Simulation summary

MoTaSe₄ [No. 187]
functional: r²SCAN
V/N: 22.6 Å^3/atom

cubic antiperovskite Ca₃NSb, ε_[001] = +0.8%, uniaxial
functional: PET-OMAD-S (machine-learned potential)
V/N: 22.3 Å^3/atom
expt.: unstrained Ca3NSb (Pm-3m): volume 22.87 Å³/atom (diffraction)

Ta [Im-3m], at 12 GPa
functional: EAM (force field)
V/N: 17.1 Å^3/atom
expt.: Ta (Im-3m) at ambient pressure: volume 18.01 Å³/atom (diffraction)

elemental sodium (Na) [No. 194]
functional: GGA-PBEsol
V/N: 36.4 Å^3/atom
expt.: volume 37.81 Å³/atom (5 K, diffraction)

A15 niobium-three-tin
functional: GGA-PBEsol
V/N: 18.2 Å^3/atom
expt.: volume 18.49 Å³/atom (diffraction)

ordered Ga₀.₂₅Al₀.₇₅As [No. 121]
functional: PBE+D3
V/N: 23.3 Å^3/atom

ordered MgTe₀.₇₅Se₀.₂₅ [No. 8]
functional: PET-OMAD-S (machine-learned potential)
V/N: 31.4 Å^3/atom

TlMg₅ [No. 8], spin polarization neglected
functional: r²SCAN
V/N: 23.3 Å^3/atom

ditellurium bromide (Te₂Br) [No. 12]
functional: rev-vdW-DF2
V/N: 34.5 Å^3/atom
expt.: Te2Br (Pnma): volume 31.98 Å³/atom (diffraction)

FeMnF₅ [No. 15]
functional: r2SCAN+U
V/N: 13.2 Å^3/atom

A15 vanadium-gallium [No. 223]
functional: r²SCAN
V/N: 13.9 Å^3/atom

GaEuNaS₃ [No. 12]
functional: r²SCAN
V/N: 23.9 Å^3/atom

Pt₂La₅ [No. 15]
functional: GGA-PBEsol
V/N: 29.8 Å^3/atom

ordered PbHf₀.₅Ti₀.₅O₃ [No. 123]
functional: MACE-MPA-0+D3(BJ) (machine-learned potential)
V/N: 13.3 Å^3/atom

Al₃CoTe [No. 129]
functional: r2SCAN+rVV10
V/N: 19.5 Å^3/atom

Nb2O5 [I-4m2], no spin
functional: r²SCAN
V/N: 14.2 Å^3/atom
expt.: Nb2O5 (C2/c): volume 11.91 Å³/atom (diffraction)

hexagonal LaCl3 [P63/m], -1.5% biaxial strain in the (0001) plane
functional: PET-OMat-S (machine-learned potential)
V/N: 26.8 Å^3/atom

antiperovskite Ti3InC [Pm-3m]
functional: r²SCAN
V/N: 15.2 Å^3/atom

rock-salt strontium monoxide [No. 225]
functional: rigid-ion Morse (force field)
V/N: 17.0 Å^3/atom
expt.: volume 14.99 Å³/atom (diffraction)

Mn₄LaKP₄ [No. 123]
functional: r²SCAN
V/N: 20.0 Å^3/atom

B1 barium monoselenide, under 4 GPa pressure
functional: TPSS
V/N: 33.6 Å^3/atom
expt.: BaSe (Fm-3m) at ambient pressure: volume 35.94 Å³/atom (diffraction)

Sn₃Pt₄As₂Se₃ [No. 146]
functional: r²SCAN
V/N: 20.3 Å^3/atom

CdHgSe2 [P-4m2]
functional: GGA-PBE
V/N: 30.6 Å^3/atom

Zn₂SrAs₂ [No. 164]
functional: PET-OMAD-S (machine-learned potential)
V/N: 21.8 Å^3/atom